Calculated properties

r2SCAN run on orthorhombic FeRhPt4 (space group No. 38) (remark: doubtful; without LO-TO splitting) finished: highest optical phonon frequency at Γ = 194 1/cm
HSE06 + SOC run on AlAs/InAlP (50% In) heterostructure, coherently strained to (001)-oriented GaAs finished: ΔEc (In0.5Al0.5P relative to AlAs) = 0.010 eV, ΔEv (AlAs relative to In0.5Al0.5P) = 0.218 eV, calculated Eg(AlAs) = 1.971 eV, calculated Eg(In0.5Al0.5P) = 2.199 eV
r²SCAN+rVV10 run on AlB2-type ThNi2 (0001)/cubic Cs2PbCl6 (111) interface (remark: this method failed a lab check: work of separation) finished: ideal work of separation = 2.59 J/m2
PBEsol run on cubic Ba2FeTaO6 (space group No. 225), spins 120° spiral finished: total magnetic moment per atom = 0.00 Bohr magnetons per atom
r2SCAN run on rhombohedral Au6Zn8Ge (space group No. 148) finished: reflectivity (450 nm) = 67 %, reflectivity (550 nm) = 67 %, reflectivity (633 nm) = 71 %, reflectivity (650 nm) = 71 %
HSE06 run on D03 Fe3Ge, -1.2% uniaxial strain along [111] finished: average DOS within approximately ±0.2 eV of the Fermi level = 0.374 states/eV per atom, spin polarization around the Fermi energy = -39.12 %, largest atomic spin magnetic moment = 2.977 μ_B, strain energy = -41.28 meV per atom, uniaxial stress (tension positive) = 4.331 GPa; vs lab value: unstrained Fe3Ge (Pm-3m): ordered moment 2.2 μB (for Fe, magnetization and Mossbauer spectroscopy)
r2SCAN run on cubic Ti2FeRu (space group No. 225) finished: incompressibility = 216 GPa
r2SCAN run on orthorhombic ZrSnO4 (space group No. 65) finished: electron occupation of the 2p subshell per oxygen atom = 5.0, O 2p-band center vs. VBM (occupied states) = -2.30 eV
r2SCAN run on orthorhombic YMgCrS4 (space group No. 74), at 300 K finished: a-axis lattice thermal conductivity of a single 100 nm grain = 4.5 W/m-K, κL along b in a single 100 nm grain = 5.0 W/m-K, intragranular κ_lat along the c axis (grain size 100 nm) = 3.6 W/m-K
HSE06 run on rhombohedral Be3Nb (space group No. 166), W_Nb (16-fold site), 1 in 12 (remark: doubtful: it includes the strain energy of another functional's geometry) finished: ΔE_sub = -0.08 eV
r²SCAN + SOC run on hexagonal BaGeTeO6 (space group No. 188), electron transport finished: 900 K Seebeck coefficient when doped to 1e+18 carriers per cubic centimeter = -556 μV/K, 900 K Seebeck coefficient when doped to 1e+19 carriers per cubic centimeter = -359 μV/K, 900 K Seebeck coefficient when doped to 1e+20 carriers per cubic centimeter = -175 μV/K
r²SCAN + SOC run on rhombohedral SrMg(SO4)2 (space group No. 148), electron transport finished: 600 K Seebeck coefficient when doped to 1e+18 carriers per cubic centimeter = -490 μV/K, 600 K Seebeck coefficient when doped to 1e+19 carriers per cubic centimeter = -295 μV/K, 600 K Seebeck coefficient when doped to 1e+20 carriers per cubic centimeter = -122 μV/K
r²SCAN+rVV10 run on orthorhombic GeSb2Te4 (110) (space group No. 55), Sb-terminated, with 2 Te beneath, from the bulk band edges finished: CBM depth below vacuum = 4.25 eV
r²SCAN+rVV10 run on CaMgBi (space group P4/nmm) finished: hyperbolic window width ΔE = 0.00 eV, chroma C* = 10, lightness L* = 64, red–green coordinate a* = 3, color coordinate b* = -9, smallest principal value of ħω_p = 3.34 eV
r2SCAN run on rhombohedral ScVO3 (11-20) (space group No. 148), 7.7 Å film finished: nearest-neighbor distance averaged over all atoms = 1.953 angstrom, separation of the film's two opposite outermost atomic planes = 7.009 angstrom, separation of the closest pair of atoms = 1.720 angstrom
optPBE-vdW run on YLuAg4O8 (space group I-4) (remark: doubtful: it includes the strain energy of another functional's geometry) finished: ΔEf = -1.53 eV/atom
r2SCAN run on monoclinic CaHfSi2O7 (space group No. 5), at 600 K finished: κL = 1.9 W/m-K, isotopically pure lattice thermal conductivity = 1.9 W/m-K, polycrystalline lattice thermal conductivity (100 nm grain size) = 1.7 W/m-K, thermal diffusivity α (lattice only) = 0.64 mm²/s, CV/V = 2.96 MJ/(m³ K), Cv-weighted anharmonic phonon linewidth as % of frequency = 7.7
r2SCAN run on Ca4Y3ScSe8 (space group R-3m) finished: orbital-resolved DOS at EF for Ca 3d (eV⁻¹ per Ca atom) = 0.29, orbital-resolved DOS at EF for Y 4d (eV⁻¹ per Y atom) = 0.99, orbital-resolved DOS at EF for Sc 3d (eV⁻¹ per Sc atom) = 1.76, orbital-resolved DOS at EF for Se 4p (eV⁻¹ per Se atom) = 0.063
PET-OMAD-S (machine-learned potential) run on tetragonal BeCd2S3 (space group No. 119) finished: single-crystal elastic constant C44 = 30.30 GPa, Poisson's ratio (Voigt–Reuss–Hill average) = 0.340, speed of sound (longitudinal, polycrystalline) = 4.823 km/s, aggregate shear-wave velocity VS = 2.373 km/s, Debye characteristic temperature from elastic data = 288.9 K
r²SCAN+rVV10 run on orthorhombic BaZnMnSe3 (space group No. 63) finished: C44 = 12.6 GPa, C55 = 27.3 GPa, C66 = 33.5 GPa
r2SCAN run on monoclinic NaVO2F2 (space group No. 4) finished: distance to the convex hull = 0.0 meV per atom, atomisation energy per atom = 5.02 eV/atom, crystal density = 3.15 g/cm^3
PET-OMat-S (machine-learned potential) run on trigonal Mg2Cd2S3Se (space group No. 156) finished: average volume per atom = 25.5 Å³/atom
r²SCAN with HSE06's shift run on non-crystalline As14Sb36Se50 (at.%) (remark: a learned potential made the glass) finished: index of refraction at 1550 nm = 3.424
r2SCAN run on cubic Fe2MnGe (space group No. 225) finished: ε″ (interband, 0.5 eV) = 52, ε″ (interband, 0.75 eV) = 42, ε″ (interband, 1 eV) = 39, ε″ (interband, 1.25 eV) = 36, ε″ (interband, 1.5 eV) = 29, ε″ (interband, 2 eV) = 24
SCAN run on monoclinic Li3TaO4 (space group No. 12) finished: calculated bandgap energy = 3.20 eV; vs lab value: Li3TaO4 (alloy, Fm-3m): band gap 4.65 eV
r2SCAN run on Zr4CoNi (space group I422) finished: average volume per atom = 18.2 Å³/atom
r2SCAN run on orthorhombic CrRh5Pt6 (space group No. 71) finished: magnetic moment on the chromium atom = -2.95 μ_B
TASK run on orthorhombic Rb2PdCl3Br (space group No. 38) (remark: doubtful) finished: direction-averaged hole mass mh (harmonic mean) = 6.038 m₀
PBEsol run on cubic BaSrRhNiO6 (space group No. 216) (remark: doubtful) finished: total magnetic moment per atom = 0.43 Bohr magnetons per atom
r2SCAN run on orthorhombic Ti3Nb2Mo3 (space group No. 71) finished: bandwidth of hyperbolic dispersion = 0.00 eV, mean interband ε″ (800–2500 nm) = 50
PBEsol run on KSmF4 (space group Pnma), (001) surface, 7.7 Å film finished: total magnetic moment per atom = 0.83 Bohr magnetons per atom
r2SCAN run on orthorhombic Pr2ThS5 (space group No. 62) finished: bulk-to-shear modulus ratio = 1.88, longitudinal wave speed cL = 4.69 km/s, transverse acoustic velocity = 2.62 km/s, mean sound velocity vm = 2.92 km/s, Debye temperature = 301 K, lower limit of lattice thermal conductivity = 0.66 W/m-K